- CoNi2TeO6 (R3), T/K = 300: r²SCAN+U phonon frequency below which 50% of the heat is carried 69 cm⁻¹, phonon frequency below which 90% of the heat is carried 142 cm⁻¹
- SnBi3Se6 (P2_1/m): r²SCAN+rVV10 principal EFG component Vzz at the Sn site 2.27 ×10²¹ V/m², EFG asymmetry parameter η at the Sn site 0.48
- Cu3BaO4 (Cmmm), uniaxially strained by +3% along [001]: r2SCAN cell volume per atom 15 Å3/atom; vs experiment: unstrained Cu3BaO4 (Cmmm): volume 14.80 Å³/atom (diffraction)
- Ga5AgBa4Se12 (P-4): r²SCAN+rVV10 principal EFG component Vzz at the Ag site 5.22 ×10²¹ V/m², EFG asymmetry parameter η at the Ag site 0.35
- Bi2CuCs5 (R-3m): r²SCAN+rVV10 electron effective mass in the ab plane 0.21 m_0, conduction-band effective mass along c 0.19 m_0
- TiMg30CuO32 (P4/mmm): r²SCAN+U E above hull 46 meV/atom, crystallographic density Dx 3.74 g/cc
- RhPmTe (F-43m): r2SCAN (remark: 4f levels left out) E above hull 0.0 meV/atom, crystallographic density Dx 8.64 g/cc, formation energy with SOC -1.237 eV per atom
- AlPtCoTi (Pmma): rSCAN DOS within ~0.2 eV of EF 0.609 states/eV per atom
- Ga2MnSrGe (P4/mmm): r2SCAN principal EFG component Vzz at the Sr site 0.19 ×10²¹ V/m², EFG asymmetry parameter η at the Sr site 0.00, Sr quadrupolar coupling magnitude 1.41 MHz, highest zero-field quadrupole resonance frequency of the Sr nuclei 0.235 MHz, principal EFG component Vzz at the Mn site 1.17 ×10²¹ V/m², EFG asymmetry parameter η at the Mn site 0.00
- NbTiBiO6 (P1): GW (G₀W₀@r²SCAN) computed VBM–CBM gap 4.1 eV
- Fm-3m BaO(100) on Fd-3m Si(110), fit 3: r²SCAN+rVV10 work of separation W_sep 0.988 J/m^2, shortest film–substrate distance 1.63 Å, interface dipole barrier -3.09 eV
- Au2Pt (P-3m1): PBEsol+SOC minimum optical phonon frequency ω_min at the Γ point (imaginary modes negative) 54.80 cm⁻¹
- Sr3AsBrCl2 (P4/mmm): r²SCAN+rVV10 pressure coefficient of the band gap dE_g/dP -72.3 meV/GPa, computed change in band gap per unit volumetric strain 2.57 eV, computed volume deformation potential of the minimum direct band gap 2.57 eV, hydrostatic bulk modulus 35.6 GPa
- GaNiSr2 (R3m): r²SCAN+rVV10 visible light transmittance of a 10 nm film 49 %, hyperbolic spectral bandwidth Δ(ħω) 0.00 eV, average imaginary part of the interband relative permittivity (800–2500 nm) 23
- Mo5Tl4O17 (P-1): r2SCAN mean Bader charge on thallium atoms 0.87 e, mean Bader charge on molybdenum atoms 2.76 e, mean Bader charge on oxygen atoms -1.02 e
- BeSi3/a-Al2O3 interface: r2SCAN (remark: a learned potential made the glass) work function of the separated electrode 4.36 eV, unrelaxed interfacial separation energy per unit area 2.38 J/m^2
- Sc2TaTi3Fe6 (I4mm): PBEsol DOS within ~0.4 eV of EF 0.509 states/eV per atom, shear modulus (VRH average) 91.60 GPa, polycrystalline Young's modulus (Hill) 236.1 GPa, frequency of the highest optical mode at Γ in the computed cell 360.5 cm⁻¹, E_mix (ref. ScTi2Fe3 and ScTa2Fe3, both P4/mmm) -27.20 meV/atom, Poisson's ratio from the Hill-averaged bulk and shear moduli 0.289
- HgBeTe2 (I-42d), at 300 K: r²SCAN+rVV10 frequency below which phonons contribute 50% of κL in 100 nm grains 35 cm⁻¹, frequency below which phonons contribute 90% of κL in 100 nm grains 122 cm⁻¹
- MnAs(10-10) [P6_3/mmc]/TiSi2(111) [Fddd] interface: r²SCAN+rVV10 work of separation W_sep 1.77 J/m^2, shortest film–substrate distance 2.42 Å, contact potential difference 0.277 eV
- BSi2As (I-42d), +1.5% (001) biaxial strain: PBEsol+D3 minimum optical phonon frequency ω_min at the Γ point (imaginary modes negative) 146.8 cm⁻¹
- Cu4PtLa (P-6m2): PBEsol minimum optical phonon frequency ω_min at the Γ point (imaginary modes negative) 58.93 cm⁻¹, phonon contribution to the basal-plane electrical resistivity at 300 K 26.94 uOhm cm, c-axis electron-phonon resistivity at 300 K 11.29 uOhm cm, λ 0.263, electron mean free path at 300 K 8.352 nm
- PbRh6U (P4/mmm): r2SCAN mean Bader charge on uranium atoms 1.48 e, mean Bader charge on rhodium atoms -0.34 e, mean Bader charge on lead atoms 0.59 e
- Al2ZnPt2(0001) slab (P-3m1), top layer Al, then Pt: r2SCAN surface energy 1.6 J/m^2
- SnHfO4 (I4_1/amd): r2SCAN E_f -2.6 eV per atom
- MgBa2B2O6 (R-3m): HSE06 computed minimum direct band gap 6.610 eV
- TaSr2N3 (C2/c), missing N atom, 8f (0.17, 0.34, 0.37), growth conditions giving the lowest defect formation energy: r²SCAN with HSE06 band edges (remark: further charges may be stable) formation energy at the VBM for charge state +3 -2.42 eV, formation energy at the VBM for charge state +2 -2.53 eV, formation energy at the VBM for charge state +1 -1.48 eV, formation energy at the VBM for charge state 0 1.12 eV, formation energy at the VBM for charge state -1 4.29 eV
- Ga2CuRh4Sc (P4/mmm): r2SCAN DOS at EF 0.37 per eV per atom
- amorphous Hf64Sr36 oxide: r²SCAN+rVV10 (remark: a learned potential made the glass) dens. 7.451 g/cc, elastic modulus (E) 100.509 GPa, mean number of nearest neighbours around a cation 6.311, average distance between bonded atoms 2.278 Å, formation energy E_f -3.602 eV per atom
- TiSn9O20 (C2/m): r2SCAN magnetic moment 0.0 Bohr magnetons per atom
- InKS2 (C2): PBEsol electron effective mass m* 0.36 m_0
- Ga2HfO3 (P21/c): r2SCAN crystallographic density Dx 7.51 g/cc, decomposition energy ΔEd (compound minus competing phases) 39 meV/atom, energy of cohesion 5.88 eV per atom, N(EF) 0.05 per eV per atom
- In6Cu6La (C2/m), Mn-on-Cu substitution (site 1 of 2), substituted fraction x = 1/12: r2SCAN substitutional energy 0.1 eV